Values from experiment

compound	formation enthalpy (lab-measured) [kJ/mol]
HfB2 (P6/mmm)	-336.1
KBrF4 (I4/mcm)	-967.4
Cr7C3 (Pnma, 298 K)	-149.2
NaSe (P63/mmc)	-193.9